r²SCAN predicts that the (100) face of zircon-type hafnium silicate (top layer O, then HfSiO2, from the bulk band edges) has a CBM depth below vacuum of 2.29 eV.

r2SCAN+rVV10 gives chalcopyrite copper gallium telluride a formation energy of -0.32 eV per atom. When it is measured, the formation enthalpy is -168.2 kJ/mol.

r²SCAN gives the (101) face of MgCdSi2As4 (space group #82) a surface energy per unit area of 0.83 J/m2.

r²SCAN predicts that cesium uranyl chloride (space group #12) (+1.5% equibiaxial strain in (001)) has a volume of 30.2 Å3/atom. As measured, unstrained Cs2UO2Cl4 (C2/m) has a volume of 28.39 Å³/atom (20 K, diffraction).

r²SCAN gives LaBiO4 (space group I41/a) a lowest zone-center optical phonon frequency (negative if imaginary) of 58.47 cm⁻¹, a mean electronic dielectric constant ε∞ of 5.017 and a long-wavelength index of refraction (isotropic average) of 2.240.

SevenNet-l3i5 (machine-learned potential) predicts that FePd4Ni4 (space group #12) has a lowest zone-center optical phonon frequency (negative if imaginary) of 31.30 cm⁻¹.

strained cells' stresses (r2SCAN+rVV10) gives Pt4Ge3Sb2Te3 (space group #146) (temperature: 300, bands: hse06, carriers: holes, doping: 19) a longitudinal elastic constant cl (input to AMSET) of 223 GPa.

full matrix elements in PBEsol, on HSE06's bands predicts that ordered W0.5Mo0.5S2 (space group #187) (carriers: holes) has a hole mobility calculated with full matrix elements of 550 cm²/Vs.